Calculations on stannite-type CuInS4Zn2 with r²SCAN yield a modulus of rigidity of 31 GPa and a modulus of elasticity in tension of 83 GPa.
With r2SCAN+rVV10, we obtain for CaSe3Sn [R-3] a modulus of rigidity of 19.2 GPa, a modulus of elasticity in tension of 51.5 GPa, a ν of 0.34, a theoretical density of 4.81 g cm⁻³, an inverse volume compressibility of 52.7 GPa and a universal anisotropy index (5G_V/GR + KV/KR − 6) of 0.73.
Calculations on Ga5Ge3Sr2 [P-4m2] with r²SCAN yield a modulus of rigidity of 22.3 GPa, a modulus of elasticity in tension of 59.1 GPa, a ν of 0.33, a theoretical density of 5.66 g cm⁻³, an inverse volume compressibility of 56.6 GPa and a universal anisotropy index (5G_V/GR + KV/KR − 6) of 2.6.
With r2SCAN+rVV10, we obtain for SnS2 (tin disulfide) [I-42d] a modulus of rigidity of 11.1 GPa, a modulus of elasticity in tension of 28.0 GPa, a ν of 0.26, a theoretical density of 3.74 g cm⁻³, an inverse volume compressibility of 15.3 GPa and a universal anisotropy index (5G_V/GR + KV/KR − 6) of 4.5. In the lab, SnS2 (P-3m1) shows a density of 4.5 g/cm³ (288 to 298 K) and a bulk modulus of 27.9 GPa.
Calculations on Heusler GdInPd2 with r²SCAN yield a modulus of rigidity of 27.0 GPa, a modulus of elasticity in tension of 75.0 GPa, a ν of 0.39, a theoretical density of 10.3 g cm⁻³, an inverse volume compressibility of 110 GPa and a universal anisotropy index (5G_V/GR + KV/KR − 6) of 0.01.
Calculations on A-type samarium oxide with r²SCAN yield a modulus of rigidity of 50 GPa and a modulus of elasticity in tension of 135 GPa. In the lab, Sm2O3 (C2/m) shows a shear modulus of 54.8 GPa (polycrystal, room-temperature moduli extrapolated linearly to zero porosity). In the lab, Sm2O3 (phase not stated) shows a Young's modulus of 183 GPa (293 K).
Calculations on C12H9FN2O [Cc] with r2SCAN+rVV10 yield a modulus of rigidity of 5.2 GPa, a modulus of elasticity in tension of 13.7 GPa, a ν of 0.33, a theoretical density of 1.47 g cm⁻³, an inverse volume compressibility of 11.9 GPa and a universal anisotropy index (5G_V/GR + KV/KR − 6) of 3.8.
With r2SCAN+rVV10, we obtain for ClISn [Pnma] a modulus of rigidity of 10.8 GPa, a modulus of elasticity in tension of 26.5 GPa, a ν of 0.23, a theoretical density of 4.93 g cm⁻³, an inverse volume compressibility of 15.1 GPa and a universal anisotropy index (5G_V/GR + KV/KR − 6) of 0.92.
With r²SCAN, we obtain for UH8C6O6 [P-1] a modulus of rigidity of 8 GPa and a modulus of elasticity in tension of 20 GPa.
With r²SCAN, we obtain for C2Ge2TaTi2 [R-3m] a modulus of rigidity of 102 GPa and a modulus of elasticity in tension of 256 GPa.
Calculations on ZrTa3Ni2 [Fmm2] with r²SCAN yield a modulus of rigidity of 57.3 GPa, a modulus of elasticity in tension of 157 GPa, a ν of 0.37, a theoretical density of 13 g cm⁻³, an inverse volume compressibility of 200 GPa and a universal anisotropy index (5G_V/GR + KV/KR − 6) of 0.98.
Calculations on PON (phosphorus oxynitride) [Cmcm] with r²SCAN yield a modulus of rigidity of 188 GPa and a modulus of elasticity in tension of 446 GPa.